DFT results

| formula | symmetry | system | expt. | method | remark | result |
|---|---|---|---|---|---|---|
| chalcopyrite CuGaS2 | I-42d, no. 122 | Fe(Ga), 1 of 8 replaced | - | AK13 | - | net spin magnetic moment per cell 5.003 μB; largest on-site spin moment 3.606 μB |
| HgBeTe2 | I-42d | - | - | HSE06+D3 | - | magnetic moment per atom 0.0 μ_B/atom |
| skutterudite RhP3 | - | (110)-oriented surface, top layer a half layer of P, then 2 P | - | r²SCAN | - | mean surface excess energy per unit area 1.52 J/m²; average isotropic surface stress (positive = tensile) 0.4 N/m |
| tetragonal CuHg2BS4 | I-4, no. 82 | - | - | HSE06 + spin-orbit coupling | - | thermoelectric power of the undoped crystal at 900 K with density-of-states scattering -682 μV K⁻¹ |
| monoclinic Ca5SeS4 | C2/m, no. 12 | V(Se), optimal growth conditions for forming the defect | - | r2SCAN with HSE06 band edges | further charges may be stable | formation energy (E_F = E_g/2) -0.62 eV |
| BaSiO3 | P212121 | (001) surface, ending in O over Ba, from the bulk band edges | - | r²SCAN | - | valence band maximum below the vacuum level 5.5 eV |
| rhombohedral Tl3SeAt | R-3m, no. 166 | - | - | r2SCAN+rVV10 | - | formation energy relative to the convex hull 37 meV per atom; mass density 8.42 g/cm3; formation energy per atom including spin-orbit coupling -0.375 eV atom⁻¹ |
| monoclinic Sc6As3TeSe2 | C2/m, no. 12 | - | - | r²SCAN | - | average interband ε₂ between 800 and 2500 nm 4.7 |
| monoclinic RbPCl4 | C2/m, no. 12 | - | - | r2SCAN+rVV10 | - | volume 32 A^3/atom |
| tetragonal TiCo4Ge6 | I-42m, no. 121 | (001)-oriented surface, thickness t = 12.7 Å | - | r2SCAN+rVV10 | - | calculated electronic band gap 0.0 eV |
| tetragonal InAl2BN4 | P-42m, no. 111 | - | - | HSE | - | calculated minimum direct band gap 3.328 eV |
| PdHg(101)/SrO2(001) | - | - | - | r2SCAN+rVV10 with HSE06 band edges | this method failed a lab check: a barrier's change between two metals on one substrate | Schottky barrier height for electrons 2.61 eV; Schottky barrier height for holes 2.10 eV |
| Sr2CuGaO3S | P4/nmm | - | band gap 2.43 eV (powder, diffuse reflectance) | r²SCAN | - | calculated minimum direct energy gap 1.19 eV |
| tetragonal FeCuSb | P4/nmm, no. 129 | (100)-oriented surface, top layer FeCuSb, then FeCuSb | - | r²SCAN | - | surface energy per unit area 1.1 J/m² |
| rhombohedral RbBrF2 | R-3m, no. 166 | - | - | vdW-DF3-opt1 | without LO-TO splitting | highest Γ-point phonon frequency 452 cm^-1 |
| tetragonal CdZnSi2As4 | I-4, no. 82 | temp. 600 K | - | r²SCAN | - | third- to second-order force ratio F_3/F_2 in percent at classical thermal displacements 24; Γ_4ph as a percentage of Γ_total for heat-carrying phonons 19; coherences' conductivity κ_C as a percentage of total lattice thermal conductivity 3 |